Computed values

r2SCAN+rVV10 predicts that Hg7Cd24WTe32 [P222] (remark: the magnetic order is undecided) has a largest atomic moment of 2.26 μB, a magnetisation of 0.00 T, a size of the spin polarisation at Fermi level of 0.00 % and a lead of parallel spins over the best other order of -1 meV per magnetic atom. DFT (r2SCAN) predicts that MgCu2-type ThRu$_{2}$ (remark: the magnetic order is undecided) has a largest atomic moment of 0.34 μB, a magnetisation of 0.03 T, a size of the spin polarisation at Fermi level of 13 % and a lead of parallel spins over the best other order of -2 meV per magnetic atom. DFT (r2SCAN) gives MoCr$_{3}$C$_{2}$ [P$\bar{3}$m1, no. 164] a largest atomic moment of 1.70 μB, a magnetisation of 0.00 T, a size of the spin polarisation at Fermi level of 0.00 % and a lead of parallel spins over the best other order of -74 meV per magnetic atom. r2SCAN+U gives Fe-langasite Sr$_{3}$Fe$_{3}$SbSi$_{2}$O$_{14}$ (remark: the magnetic order is undecided) a largest atomic moment of 3.83 μB, a magnetisation of 0.19 T and a lead of parallel spins over the best other order of -16 meV per magnetic atom. In experiments on it, the ordered moment is 4.31 μB (for Fe, 1.8 K, neutron powder diffraction). DFT (r2SCAN) gives Fe$_{3}$Ga$_{2}$ [C2/m, no. 12] a largest atomic moment of 2.49 μB, a magnetisation of 1.14 T, a size of the spin polarisation at Fermi level of 17 % and a lead of parallel spins over the best other order of 17 meV per magnetic atom. r2SCAN+rVV10 predicts that HfFe$_{3}$Ag$_{2}$As$_{4}$ [P2$_{1}$/m, no. 11] has a largest atomic moment of 2.90 μB, a magnetisation of 0.10 T, a size of the spin polarisation at Fermi level of 4 % and a lead of parallel spins over the best other order of -56 meV per magnetic atom. DFT (r2SCAN) gives La$_{4}$CoFeTi$_{2}$Ge$_{2}$N$_{6}$ [P$\bar{4}$m2, no. 115] (remark: the magnetic order is undecided) a largest atomic moment of 2.45 μB, a magnetisation of 0.04 T and a size of the spin polarisation at Fermi level of 18 %. hybrid DFT (HSE06) predicts that Na$_{2}$CuCoF$_{6}$ [P2$_{1}$/c, no. 14] has a largest atomic moment of 2.65 μB, a magnetisation of 0.00 T and a lead of parallel spins over the best other order of -21 meV per magnetic atom. r2SCAN+rVV10 predicts that Cs3Eu2F9 [P-3m1] (remark: the magnetic order is undecided) has a largest atomic moment of 5.85 μB and a magnetisation of 0.46 T. DFT (r2SCAN) predicts that NaBi7Cu7RuO8Se8 [Pm] has a largest atomic moment of 2.28 μB, a magnetisation of 0.00 T and a lead of parallel spins over the best other order of -115 meV per magnetic atom. DFT (r2SCAN) gives Fe$_{3}$Ni [P6$_{3}$/mmc, no. 194] a largest atomic moment of 2.97 μB, a magnetisation of 2.32 T, a size of the spin polarisation at Fermi level of 66 % and a lead of parallel spins over the best other order of 102 meV per magnetic atom. DFT (r2SCAN) predicts that CaFeO3 [Pnma] has a largest atomic moment of 3.44 μB, a magnetisation of 0.00 T and a lead of parallel spins over the best other order of -6 meV per magnetic atom. In the lab, it shows an ordered moment of 3.5 μB (for Fe, the larger of two Fe moments, in a spiral model, at 15 K, by neutron diffraction, on a powder). DFT (r2SCAN) gives Mg2Ni7 [C2/m] a largest atomic moment of 0.53 μB, a magnetisation of 0.34 T, a size of the spin polarisation at Fermi level of 56 % and a lead of parallel spins over the best other order of 16 meV per magnetic atom. r2SCAN+rVV10 gives NaCl-type CeO a largest atomic moment of 0.68 μB, a magnetisation of 0.00 T, a size of the spin polarisation at Fermi level of 0.00 % and a lead of parallel spins over the best other order of -28 meV per magnetic atom. r2SCAN+U predicts that FeTiO3 [Cc] has a largest atomic moment of 3.40 μB, a magnetisation of 0.00 T and a lead of parallel spins over the best other order of -23 meV per magnetic atom. Experimentally, FeTiO3 (ilmenite, R-3) has an ordered moment of 4 μB (for Fe). DFT (r2SCAN) predicts that Fe$_{13}$Zr$_{2}$O$_{20}$ [I$\bar{4}$, no. 82] has a largest atomic moment of 3.57 μB, a magnetisation of 0.85 T and a lead of parallel spins over the best other order of -145 meV per magnetic atom.